Simulation summary

With HSE12, we obtain for MgZn (space group Cmmm) a calculated band gap of 0.00 eV. In the lab, MgZn (oP4 (AuCd type), Pmma) shows a band gap of 0 eV (a metal, no gap).
With vdW-DF, we obtain for hexagonal BaSi<sub>2</sub> (space group P6/mmm, hexagonal) a calculated band gap of 0.00 eV. In experiments on BaSi2 (phase not stated), the band gap is 1.3 eV (approximate value).
With HISS, we obtain for cubic MgTe (space group F-43m, cubic) a calculated band gap of 3.70 eV. As measured, MgTe (F-43m) has a band gap of 3.6 eV.
Calculations on a random alloy of Ga1.75As0.25O3 (space group C2/m) with HSE yield a calculated band gap of 2.79 eV.